First-principles data

| Formula | Space group | Case | Method | Remark | Result | experiment |
|---|---|---|---|---|---|---|
| RbVF4·2H2O | No. 15 | (100) slab, half a layer of Rb termination above H, from the bulk band edges | r2SCAN+U | - | surface ionization energy 4.6 eV | - |
| K3SiTe3 | No. 12 | - | hybrid DFT (HSE06) | - | calculated band gap 2.6 eV | - |
| W2Fe3As | P63/mmc | - | PET-OMat-S (machine-learned potential) | - | elastic constant C44 107.3 GPa; Poisson's ratio (Hill average) 0.289; longitudinal speed of sound in a polycrystal 5.258 km/s; transverse speed of sound in a polycrystal 2.865 km/s; elastic Debye temperature 408.8 K | - |
| Sn3Nb12As | No. 47 | - | DFT (r2SCAN) | - | mean Bader charge (Nb) 0.35 e; mean Bader charge (Sn) -0.98 e; mean Bader charge (As) -1.27 e | - |
| Ni4IrZn3 | Pmma | - | DFT (r2SCAN) | - | calculated band gap with spin-orbit coupling 0.00 eV | - |
| ScTi4N5 | Immm | - | hybrid DFT (HSE06) | - | calculated band gap 0.0 eV | - |
| ZrRhZn | P-62m | - | DFT (r2SCAN) | - | volume 17 Å³ per atom | - |
| MoZr2TiN4 | No. 156 | - | DFT (r2SCAN) | doubtful | lowest optical phonon at the zone centre (negative if imaginary) 101.1 cm⁻¹ | - |
| B2 AlNi | No. 221 | - | DFT (r2SCAN) | - | bulk modulus 178 GPa | bulk modulus 158 GPa |
| YAg3Al2 | Cmcm | - | DFT (r2SCAN) | - | resistivity times mean free path along worst axis 17.4 ×10⁻¹⁶ Ω m² | - |
| Ni6Ti7 | No. 166 | - | DFT (r2SCAN) | - | lattice constant a 4.836 Å; lattice constant c 25.92 Å; density 6.520 g/cm³; mean distance to the nearest neighbour 2.511 Å | - |
| SnPd12Sb3 | No. 123 | - | DFT (r2SCAN) | - | reflectance (450 nm) 62 %; reflectance (550 nm) 66 %; reflectance (633 nm) 66 %; reflectance (650 nm) 66 % | - |
| HgAgCaCl5 | No. 15 | - | r2SCAN+rVV10 | - | field gradient Vzz (Ag) 11.9 ×10²¹ V/m²; field gradient's asymmetry (Ag) 0.71; field gradient Vzz (Ca) -1.13 ×10²¹ V/m²; field gradient's asymmetry (Ca) 0.68; quadrupole coupling size (Ca) 1.11 MHz; highest NQR line (Ca) 0.227 MHz | - |
| C24H22N8O8Zn | No. 2 | - | r2SCAN+rVV10 | - | electrons per atom (filled shells, N 2p) 3.2; band centre from the valence band top (filled shells, N 2p) -5.54 eV; electrons per atom (filled shells, H 1s) 0.6; band centre from the valence band top (filled shells, H 1s) -6.40 eV | - |
| rock salt BaO | - | temperature: 300 | Boltzmann equation in the hybrid HSE06 | - | mean width of the phonons, as a share of their frequency, at 300 K by the Boltzmann equation in HSE06 11.14 % | - |
| monoclinic ZrO2 | - | Hf dopant on a Zr site adjacent to a Si dopant on a Zr site (HfZr–SiZr) | hybrid DFT (HSE06) | - | binding energy (positive if they attract) (Hf_Zr(0) + Si_Zr(+1) → Hf_Zr–Si_Zr(+1)) -0.04 eV; binding energy (positive if they attract) (Hf_Zr(0) + Si_Zr(0) → Hf_Zr–Si_Zr(0)) -0.01 eV; binding energy (positive if they attract) (Hf_Zr(0) + Si_Zr(-1) → Hf_Zr–Si_Zr(-1)) 0.02 eV | - |
| Mg2Ga2Al | P4/mbm | - | DFT (r2SCAN) | - | wavelength (dip in reflectance) 670 nm; reflectance (dip in reflectance) 52 % | - |
| Au2RhFe | No. 99 | - | DFT (r2SCAN) | - | plasma frequency 5.74 eV; rms Fermi velocity 6.69 ×10⁵ m/s; resistivity times mean free path 11.7 ×10⁻¹⁶ Ω m²; lowest plasma frequency 5.70 eV; highest plasma frequency 5.76 eV; resistivity times mean free path along best axis 10.7 ×10⁻¹⁶ Ω m² | - |
| Pm-3m LaAlO3(110) on P-3m1 La2O3(0001) | - | - | r2SCAN+rVV10 | - | work of separation 1.58 J/m²; shortest distance across 1.84 Å; interface dipole 1.11 eV | - |
| Ru2SO6 | No. 2 | - | r2SCAN+rVV10 | - | density 5.05 g/cm³; energy above competing phases 72 meV/atom; cohesive energy 4.88 eV/atom; states at Fermi level 0.21 per eV per atom | - |
| needle-like HfSrSe3 | - | - | r2SCAN+rVV10 | - | distance to the next valence band 0.00 eV | - |
| Sn4Au6CaSr3 | No. 166 | - | DFT (r2SCAN) | - | resistivity times mean free path along worst axis 42.4 ×10⁻¹⁶ Ω m² | - |
| GaRuSc2 | No. 123 | - | DFT (r2SCAN) | - | electrons per atom (filled shells, Ga 4p) 2.5; band centre from the Fermi level (filled shells, Ga 4p) -2.36 eV | - |
| NiTa2O6 | P42/mnm | - | Boltzmann equation in r2SCAN+U | without scattering by spins | mean lattice thermal conductivity in r2SCAN+U at 300 K 6.36 W/(m K) | - |
| CdCs2Cl2Br2 | No. 139 | - | WC | - | lowest optical phonon at the zone centre (negative if imaginary) 38.55 cm⁻¹ | - |
| Li3WO3H3 | R3 | - | DFT (PBEsol) | - | static permittivity 10 | - |
| RuGd3O7 | No. 63 | (001) slab, half a layer of O termination above half a layer of GdRu, half a layer of O and Gd2O3, from the bulk band edges | hybrid DFT (HSE06) | - | surface electron affinity 4.0 eV | - |
| Zn3Cu2Y | No. 191 | - | DFT (r2SCAN) | - | volume 16 Å³ per atom | - |
| Zn3Hg2MgS6 | No. 156 | - | LMBJ | - | calculated smallest direct gap 2.069 eV | - |
| Pd2HfGa | Pmmn | - | DFT (r2SCAN) | - | permittivity at 633 nm (ε1) 6.3; permittivity at 633 nm (ε2) 23 | - |
| CuAlGeSiP4 | I-4 | - | DFT (r2SCAN) | - | density 3.46 g/cm³; energy above competing phases 22 meV/atom; cohesive energy 4.02 eV/atom | - |
| GaSn2Bi | I-42d | - | Meep, on r2SCAN | - | wire-grid extinction ratio at 248 nm 23.2 dB; wire-grid transmittance at 248 nm 52 % | - |